DFT results

DFT-r2SCAN gives Li$_5$TaO$_5$ in C2/c, no. 15 a first moment of the normalized lithium partial phonon density of states of 402 1/cm, a first moment of the normalized tantalum partial phonon density of states of 188 1/cm and a first moment of the normalized oxygen partial phonon density of states of 431 1/cm. DFT-r2SCAN gives PaCo$_2$SiC in Cmcm, no. 63 a density of states at the Fermi level with spin-orbit coupling of 0.63 per eV per atom. DFT-r2SCAN predicts that La13Sc3 in Amm2 has an electron population outside the atomic regions per formula unit of 0.04. r2SCAN with HSE06 band edges gives the Bi self-interstitial in BaBi$_2$O$_6$ in P$\bar{3}$1m, no. 162 (in equilibrium with the phases into which the crystal would decompose) (remark: further charges may be stable) a formation energy at the VBM for charge state +3 of -4.30 eV and a formation energy at the VBM for charge state +2 of -2.10 eV. r2SCAN+rVV10 predicts that amorphous Ge$_{20}$Sb$_{22}$Se$_{58}$ (remark: a learned potential made the glass; this method failed its lab check; its conductivities tend to be low) has a thermal conductivity (Allen-Feldman, 300 K) of 0.159 W/m-K and a thermal diffusivity D at T = 300 K of 0.120 mm²/s. DFT-r2SCAN predicts that Ca3Fe2Ni4 in C2/m has an average Bader volume per Ca atom of 14.5 Å3, an average Bader volume per Fe atom of 19.4 Å3 and an average Bader volume per Ni atom of 20.1 Å3. DFT-r2SCAN gives As in dilute solid solution in WGe$_2$ in Pnma, no. 62 (remark: it replaces Ge) a solution energy referenced to the solute chemical potential at saturation of 0.28 eV and a volume change of 0.6 Å³ per solute atom. DFT-r2SCAN predicts that CaNiAu in Imma, no. 74 has a second-order elastic constant C$_{44}$ of 54.4 GPa, a second-order elastic constant C$_{55}$ of 47.4 GPa and a second-order elastic constant C$_{66}$ of 37.8 GPa. DFT-r2SCAN predicts that SrRh$_2$F$_{11}$ in I4/mcm, no. 140 has an average QTAIM charge of Sr of 1.79 e, an average QTAIM charge of Rh of 2.18 e and an average QTAIM charge of F of -0.56 e. DFT-r2SCAN gives Y$_2$MgAu$_3$Ga$_4$ in P$\bar{4}$m2, no. 115 a real part of the dielectric constant at a wavelength of 633 nm of -1.1 and an imaginary part of the dielectric function at 633 nm of 16. DFT-r2SCAN gives LaYPd$_2$ in Fm$\bar{3}$m, no. 225 (on the lattice of LaYAg2) a mean nearest-neighbor separation of 3.230 Å and an average distance from the Pd site to its 8 nearest neighbors of 3.230 Å. r2SCAN+U gives Ca2CrTaO6 in C2/m a computed E$_g$^dir of 2.94 eV and a computed E$_g$ (with SOC) of 2.74 eV. r2SCAN+rVV10 with HSE06 band edges gives ZnTe(100)/OsAl$_2$(001) a VBO (ZnTe − OsAl$_2$) of -0.374 eV and a CBO (ZnTe − OsAl$_2$) of 0.626 eV. DFT-r2SCAN predicts that TaMoN in P4/nmm, no. 129 (at 300 K) (remark: metallic, and in good metals electrons carry most of the heat; the lattice part leaves out scattering by electrons, so may be too high) has an electronic thermal conductivity at 300 K from the Wiedemann–Franz law (PBEsol+SOC) of 63 W/m-K, a κ$_{lat}$ (a axis) of 53 W/m-K, a lattice thermal conductivity along [010] of 53 W/m-K and a lattice thermal conductivity along the c axis of 20 W/m-K. DFT-HSE06 predicts that Li$_2$FeO$_3$ in C2, no. 5 has a computed E$_g$ of 2.1 eV. DFT-r2SCAN gives HfSi$_2$O$_6$ in C2/c, no. 15 an ε$_{elec}$ from r2SCAN of 2.93. DFT-r2SCAN predicts that β-YbBO$_3$ (at 300 K) has a lattice thermal conductivity (k$_L$) of 5.8 W/m-K, a phonon thermal conductivity of the isotopically pure crystal of 6.0 W/m-K, a phonon thermal conductivity for a grain size of 100 nm of 3.9 W/m-K, a lattice component of thermal diffusivity of 2.4 mm²/s, a volumetric heat capacity at constant volume of 2.40 MJ/(m³ K) and an anharmonic phonon line width in % of frequency (heat-capacity-weighted average) of 2.0. r2SCAN with HSE06 band edges gives Tm substituting for Ag in kesterite Ag$_2$ZnGeSe$_4$ (site 2c at 0 0.5 0.25, in the growth that favours it most) (remark: further charges may be stable) a formation energy for E$_F$ in the middle of the band gap of 1.76 eV. r2SCAN+U predicts that Tl$_2$Co$_3$ScF$_{12}$ in C2/m, no. 12 has a Tl-site V$_{zz}$ of 5.31 ×10²¹ V/m², a quadrupole asymmetry parameter for thallium of 0.10, a Sc-site V$_{zz}$ of -1.39 ×10²¹ V/m², a quadrupole asymmetry parameter for scandium of 0.07, an absolute value of the nuclear quadrupole coupling constant of scandium of 7.40 MHz and a highest NQR transition frequency for Sc of 1.58 MHz. r2SCAN+rVV10 gives Cmce Ta3I7(110) on P-3m1 HfS2(0001) an ideal work of separation of 0.102 J/m², a shortest interfacial contact distance of 3.37 Å and an interface dipole of -0.237 eV. DFT-r2SCAN gives Sc$_2$Pd$_3$Au$_3$ in R32, no. 155 a spectral reflectance R(λ) at 450 nm of 47 %, a spectral reflectance R(λ) at 550 nm of 52 %, a spectral reflectance R(λ) at 633 nm of 52 % and a spectral reflectance R(λ) at 650 nm of 52 %. DFT-PBEsol gives FeNiO$_3$ in R$\bar{3}$, no. 148 a magnetization M of 0.0 μ_B/atom. r2SCAN+U predicts that Sr$_2$CoTeO$_6$ in P$\bar{1}$, no. 2 has a Néel temperature of 24 K, a mean-field critical temperature of 41 K, a θ$_{CW}$ of -87 K, a bandwidth of spin-wave excitations of 12 meV, a maximum magnon velocity of 7.0 km s⁻¹ and a minimum magnon velocity v$_{min}$ of 1.9 km s⁻¹. Measurements on Sr2CoTeO6 (P21/c) find a Néel temperature of 15 K (on a powder). DFT-r2SCAN predicts that GdYO$_2$F$_2$ in C2/m, no. 12 has an E$_f$ of -4.2 eV/atom. SevenNet-l3i5 (machine-learned potential) predicts that BaAl$_2$Ti$_2$O$_8$ in P$\bar{3}$, no. 147 has an elastic stiffness constant C$_{44}$ of 22.45 GPa, a Voigt-Reuss-Hill Poisson ratio ν$_{VRH}$ of 0.322, a v$_L$ (polycrystal) of 5.719 km s⁻¹, a shear sound speed (polycrystalline) of 2.933 km s⁻¹ and a Debye temperature derived from elastic moduli of 381.0 K. r2SCAN+rVV10 with HSE06 band edges gives the monolayer GaS/Sb(0001) interface (remark: this method failed a lab check: a barrier's change between two contacts, against spectra) an n-SBH of 0.591 eV and a p-SBH of 2.683 eV. DFT-r2SCAN predicts that PrMgSi$_2$ in I4$_1$/amd, no. 141 has a spectral reflectance R(λ) at 450 nm of 51 %, a spectral reflectance R(λ) at 550 nm of 52 %, a spectral reflectance R(λ) at 633 nm of 52 % and a spectral reflectance R(λ) at 650 nm of 52 %. HISS gives LiGaMn$_2$O$_6$ in R3, no. 146 an elastic stiffness constant C$_{13}$ of 132.4 GPa, an elastic stiffness constant C$_{33}$ of 368.5 GPa, an elastic stiffness constant C$_{44}$ of 144.9 GPa, a largest atomic spin magnetic moment of 2.783 Bohr magnetons and a Voigt-Reuss-Hill Poisson ratio ν$_{VRH}$ of 0.242. r2SCAN+rVV10 with HSE06 band edges predicts that Cmcm V2B3(010) on P63mc AlN(10-10) (remark: this method failed a lab check: a barrier's change between two metals on one substrate) has an n-SBH of 2.72 eV and a p-SBH of 2.93 eV. DFT-r2SCAN predicts that Zr$_6$IrGa$_2$ in P$\bar{6}$2m, no. 189 has a bare Drude plasma energy of 3.88 eV, a lowest principal unscreened plasma frequency of 2.66 eV, a lowest plasmon excitation energy of 15.66 eV, a total solar absorptance of an opaque surface of 43 %, a T$_{vis}$ of a 10 nm film of 23 % and a hyperbolic bandwidth of 0.00 eV. r2SCAN+rVV10 gives Ba8Bi3AsBr4 in R-3m, #166 a 4s orbital population per As atom (occupied states) of 1.8, a DOS-weighted average of E − E$_{VBM}$ over occupied As 4s states of -8.69 eV, a 4p orbital population per As atom (occupied states) of 5.0, a DOS-weighted average of E − E$_{VBM}$ over occupied As 4p states of -0.75 eV, a 4p orbital population per Br atom (occupied states) of 5.8 and a DOS-weighted average of E − E$_{VBM}$ over occupied Br 4p states of -4.54 eV. M08-HX gives KLi2As in R3m a computed E$_g$^dir of 2.253 eV.